amorphous O66.67Hf33.33, Sn_Hf center
functional: HSE06
remark: this method missed its lab check; a learned potential made the glass
standard deviation of the site distribution of vertical levels for the -1 to 0 transition, referenced to the valence band top: 0.49 eV
standard deviation of the site distribution of vertical levels for the -1 to -2 transition, referenced to the valence band top: 0.41 eV
standard deviation of the site distribution of vertical levels for the -2 to -1 transition, referenced to the valence band top: 0.53 eV

orthorhombic NbAgCs2Se4 [Fddd]
functional: r²SCAN and r²SCAN+rVV10
ε_s: 6.7

TaBO4 [I41/amd], at 600 K
functional: r²SCAN
third-order force as a percentage of the second-order force for classical thermal displacements: 14
percent of heat-carrying phonon scattering due to four-phonon processes: 5
wave-like tunneling share of κ_L in percent: 4

hexagonal OsMg2LiH7 [P6_3/mmc]
functional: r²SCAN
m_e*: 0.85 mₑ

orthorhombic Sc2CaS4 [Cmcm]
functional: r²SCAN
mean Ca Bader volume: 13.4 Å³
mean Sc Bader volume: 10.1 Å³
mean S Bader volume: 28.0 Å³

monoclinic Pt2CoSc8 [C2/m]
functional: r²SCAN
44 component of the elastic stiffness tensor in Voigt notation: 36.8 GPa
55 component of the elastic stiffness tensor in Voigt notation: 31.9 GPa
66 component of the elastic stiffness tensor in Voigt notation: 29.2 GPa
15 component of the elastic stiffness tensor in Voigt notation: -4.2 GPa
25 component of the elastic stiffness tensor in Voigt notation: 1.3 GPa
35 component of the elastic stiffness tensor in Voigt notation: -6.4 GPa

Pmc21 AlInN2(100) [wurtzite (11-20)] on P2/c Lu2WO6(100)
functional: r²SCAN+rVV10 with HSE06 band edges
valence band offset of AlInN2 with respect to Lu2WO6: 2.38 eV
conduction band offset of AlInN2 with respect to Lu2WO6: 0.153 eV

zinc blende indium monoantimonide [F-43m], +1% uniaxial strain along [110]
functional: PET-OMAD-S+D3(BJ) (machine-learned potential)
remark: without LO-TO splitting
highest-frequency Γ mode without LO–TO splitting: 183 cm-1
experiment: unstrained InSb (zincblende, F-43m): highest zone-centre phonon = 179.6 cm⁻¹ (300 K, polarized micro-Raman)

cubic Pd13Te3 [Fd-3m]
functional: r²SCAN
intraband plasma frequency: 3.62 eV
v_F,rms: 3.89 ×10⁵ m/s
product of resistivity and mean free path: 15.9 ×10⁻¹⁶ Ω m²

scheelite-type zirconium orthogermanate, +1.5% biaxial strain in the (001) plane
functional: GGA-PBEsol
average volume per atom: 10.6 Å3/atom
experiment: unstrained ZrGeO4 (I41/a): volume = 10.41 Å³/atom (diffraction)

orthorhombic KRbC2 [Pnma]
functional: HSE06
calculated bandgap energy: 5.03 eV

CeGa6 [P4/nbm]
functional: r²SCAN
largest magnetic moment from the spin density integrated over an atomic sphere: 1.00 μ_B

hexagonal AgMg4La [P-62m]
functional: r²SCAN
11 component of the elastic stiffness tensor in Voigt notation: 62.0 GPa
12 component of the elastic stiffness tensor in Voigt notation: 30.9 GPa
13 component of the elastic stiffness tensor in Voigt notation: 41.0 GPa
33 component of the elastic stiffness tensor in Voigt notation: 64.6 GPa
44 component of the elastic stiffness tensor in Voigt notation: 36.4 GPa

monoclinic Ti8Si [C2/m], slab: large
functional: RPBE
hydrogen adsorption energy calculated with the RPBE functional: -0.96 eV

tetragonal Zn3MgSc2 [P4/mmm]
functional: r²SCAN
absolute value of the nuclear quadrupole coupling constant of magnesium: 3.68 MHz
highest Mg NQR frequency: 1.10 MHz

beta-NaFeO2-type zinc germanium dinitride, neutral V_Ge center, Ge-rich
functional: r²SCAN
remark: ends as N on Ge's site beside a vacancy of N
Δμ_tot: 0.0 μ_B

BaCaGeS4 [P21/m]
functional: r²SCAN+rVV10 and r²SCAN
average high-frequency dielectric constant ε_∞: 4.76

orthorhombic SnCu4Ge [Cmcm]
functional: r²SCAN
intraband plasma frequency: 6.54 eV
v_F,rms: 8.69 ×10⁵ m/s
product of resistivity and mean free path: 10.5 ×10⁻¹⁶ Ω m²
plasma frequency along the direction where it is lowest: 5.44 eV
largest principal plasma frequency: 7.33 eV
ρλ product along the best axis: 8.80 ×10⁻¹⁶ Ω m²

LaMgPt2P2 [P-3m1]
functional: r²SCAN
real part of the dielectric function at 633 nm: 1.8
absorptive part ε_2 of the complex permittivity for 633 nm light: 11

orthorhombic CrV2TiN4 [Imma], Imma order with 46% unlike pairs
functional: GGA-PBEsol
heat of formation: -1.22 eV atom⁻¹

orthorhombic GaMgF5 [C222_1]
functional: r²SCAN0
heat of formation: -3.39 eV atom⁻¹

delafossite CuLaO2
functional: r²SCAN
α_V/3 at 1300 K: 5.0 ×10⁻⁶ K⁻¹

hexagonal Sc4GeN2S [P-6m2]
functional: r²SCAN
interband ε_2 at 3 eV: 8.6
interband ε_2 at 5 eV: 6.6

monoclinic Zn3Pt2Ba [C2/m]
functional: r²SCAN
N(E_F) including spin-orbit coupling: 0.36 per eV per atom